First-principles data

| formula | space group | case | functional | V/N [A^3/atom] | experiment |
|---|---|---|---|---|---|
| Pb1 S2 Se2 Zn3 | Pm, monoclinic | - | HISS | 24 | - |
| LiNi5 | Cmmm | - | r2SCAN meta-GGA | 11 | - |
| ordered Rb0.8Na0.2H | R-3m, rhombohedral | - | r2SCAN-L | 23 | - |
| Ag1 Ti2 Zr2 | Cmmm, orthorhombic | - | PET-OMat-S (machine-learned potential) | 20 | - |
| Cs2 P4 Sn1 Zn3 | Ibam, orthorhombic | - | r2SCAN meta-GGA | 26 | - |
| In1 O1 Sc3 | Pm-3m, cubic | ε_[111] = +0.5%, uniaxial | r2SCAN meta-GGA | 18 | - |
| TaHf7N4 | P3m1 | +0.8% biaxial strain in the (0001) plane | HSE06 hybrid DFT | 15 | - |
| RhAs3 | Im-3 | - | vdW-DF3-opt2 | 19 | volume 18.86 Å³/atom (diffraction) |
| Be2 Ga1 Ge1 La2 | P6_3mc, hexagonal | - | r2SCAN meta-GGA | 21 | - |
| BaHfSb2 | R-3m | - | PET-OMat-S (machine-learned potential) | 33 | - |
| Ge1 I3 | R-3, rhombohedral | - | r2SCAN+D3(BJ) | 43 | - |
| La2 Rb1 Se4 Tl1 | P-6m2, hexagonal | - | rMS-RPBEl | 34 | - |